Within rev-vdW-DF2, a K2PbSnAs2(11-20) slab in #156 (4.2-Å-thick slab) is found to have a surface ionization potential (IP) of 3.58 eV.

La2PtAu3Zn4 in #115 was studied in r2SCAN, where its average volume of lanthanum atoms by Bader partitioning equals 22.5 Å³, its average volume of platinum atoms by Bader partitioning equals 24.1 Å³, its average volume of gold atoms by Bader partitioning equals 25.8 Å³ and its average volume of zinc atoms by Bader partitioning equals 14.4 Å³.

BaSrPtAg in #216 was studied in r2SCAN, where its perceptual lightness L* equals 75, its a* value equals 2, its yellowness (b*) equals -1 and its chroma (C*_ab) equals 3.

Nb4RhPt3 in #12 was studied in r2SCAN, where its optical dielectric constant (real part, 633 nm) equals -6.4 and its absorptive part ε_2 of the complex permittivity for 633 nm light equals 36.

CoTeO4 in #14 was studied in r2SCAN, where its largest atomic magnetic moment equals 2.57 μ_B, its magnetisation μ_0M equals 0.00 T and its E(lowest non-FM order) − E(FM) equals -24 meV per magnetic atom.

(C4H6O2N2)(C2H2O4)·2H2O in P-1 was studied in r2SCAN+rVV10, where its elastic modulus c24 equals -10.3 GPa, its elastic modulus c25 equals 0.1 GPa, its elastic modulus c26 equals 1.1 GPa, its elastic modulus c34 equals -1.6 GPa, its elastic modulus c35 equals -0.3 GPa and its elastic modulus c36 equals -0.4 GPa.

Ca3HfPt4 in #123 was studied in r2SCAN, where its rigidity modulus equals 33.2 GPa, its tensile modulus equals 88.8 GPa, its Poisson's coefficient ν equals 0.34, its ρ_calc equals 11 g cm⁻³, its K equals 91.6 GPa and its A^U equals 0.67.

a hexagonal MnAs (10-10)/tetragonal BaCu2O2 (001) stack was studied in r2SCAN+rVV10 (remark: this method failed a lab check: work of separation), where its interfacial work of separation equals 0.99 J/m².

Within r2SCAN, Sr2PtHfO6 in #12 is found to have a volume of 12.9 A^3/atom.

Within HSE06+D3, BSb in F-43m is found to have a computed energy band gap of 1.18 eV.

Within r2SCAN, Ag2Au2Zn in C2/c is found to have a mean ε2 over 800–2500 nm (interband only, no Drude term) of 40.

Co5Ni7 in Cmmm was studied in r2SCAN, where its volume equals 10.6 A^3/atom.

Within TASK, a neutral Rh vacancy (5-fold site) in Sr2Rh3PtGa4 in P-4m2 (30-atom cell) is found to have an electronic density of states near the Fermi level (within about 0.4 eV) of 0.388 states/eV per atom.

Within r2SCAN, ordered Ge0.5Si0.5O2 in #152 (600 K) is found to have a median heat-carrier MFP of 18 nm, a median heat-carrier speed of 3.3 km/s and a median relaxation time of heat-carrying phonons of 5.2 ps.

Within r2SCAN+rVV10 with HSE06 band edges, cubic CaS (100) on a tetragonal Th2N2Te (101) substrate, lattice match 2 is found to have a valence band offset of CaS with respect to Th2N2Te of -1.38 eV and a conduction band offset of CaS with respect to Th2N2Te of -0.0314 eV.

Within HSE06, AgSn2SeS3 in R-3m is found to have a computed E_g (with SOC) of 0.00 eV.

ordered Sb2Se2.5S0.5 in #11 was studied in r2SCAN+rVV10, where its magnetic moment per atom equals 0.00 μB per atom.

Within r2SCAN, Ga-1212 (Sr2YCu2GaO7) is found to have a maximum phonon frequency of 706 cm-1, an ω_LO,max at Γ of 701 cm-1, a ⟨ω_ph⟩ of 297 cm-1, a T_D derived from the average phonon frequency of 570 K, a largest frequency gap in the phonon band structure of 0 cm-1 and a zero-point energy of 55.3 meV per atom.

Within HSE06, NaGa2PaCl8 in #10 is found to have a computed lowest direct bandgap of 1.85 eV, a computed E_g (with SOC) of 1.67 eV and a computed smallest same-k valence-to-conduction gap with SOC of 1.67 eV.

BaLaRh4 in F-43m was studied in r2SCAN, where its bulk modulus B equals 126 GPa.

K3YAc2O6 in C2/m was studied in r2SCAN, where its ΔE_hull equals 18 meV per atom, its crystal binding energy relative to isolated atoms equals 5.40 eV atom⁻¹, its ρ_calc equals 5.59 g cm⁻³ and its formation energy E_f calculated with spin–orbit coupling (SOC) equals -2.837 eV atom⁻¹.

Within r2SCAN+rVV10, KGaSnS4 in #2 is found to have a barycentre of the filled part of the Sn 5s band referenced to the valence band edge E_v of -7.77 eV, a number of 5p electrons per tin atom in filled states of 1.9, a number of 3p electrons per sulfur atom in filled states of 4.7 and a barycentre of the filled part of the S 3p band referenced to the valence band edge E_v of -1.76 eV.

Ca2TiO4 in Pbam was studied in HSE06, where its computed energy band gap equals 4.34 eV.

Ni5B2P in #140 was studied in r2SCAN, where its interband contribution to ε_2 at 0.5 eV equals 48, its interband contribution to ε_2 at 0.75 eV equals 43, its interband contribution to ε_2 at 1 eV equals 34, its interband contribution to ε_2 at 1.25 eV equals 29, its interband contribution to ε_2 at 1.5 eV equals 25 and its interband contribution to ε_2 at 2 eV equals 15.

27R-SiC (-0.8% (0001) biaxial strain) was studied in HSEsol, where its computed E_g^dir equals 4.163 eV. Measurements on unstrained SiC (3C, F-43m) find a smallest direct gap of 6.0 eV (298 K).

MoSe2 on WSeS was studied in r2SCAN+rVV10, where its E_bind equals 17.5 meV/Å^2, its interlayer separation equals 3.47 Å and its interface dipole (ID) equals -0.0321 eV.

In4HgTe3 in #13 was studied in HSE06, where its computed energy band gap equals 0.00 eV.

W2Co21B6 in #225 was studied in PBEsol, where its current-weighted carrier mean free path ℓ (300 K) equals 5.4 nm and its current spin polarization (majority spin positive) equals 76 %.

Within HSE06+D3, C4H7BrINS2 in #9 (uniaxial [100] strain of -3%) is found to have a distance from sulfur to the furthest atom in its first coordination sphere of 1.809 Å.

ZrV2S3Se3 in #156 was studied in r2SCAN+D3(BJ), where its lowest zone-centre optic mode frequency (negative when imaginary) equals -133.6 cm-1.

Within sX-LDA, RbYS2 in P-3m1 is found to have a volume of 26.4 A^3/atom. In the lab, RbYS2 (R-3m) shows a volume of 26.95 Å³/atom (302 K, diffraction).

Within HSE06, YIn4Br7 in C2/m is found to have a computed lowest direct bandgap of 2.97 eV and a computed E_g (with SOC) of 2.57 eV.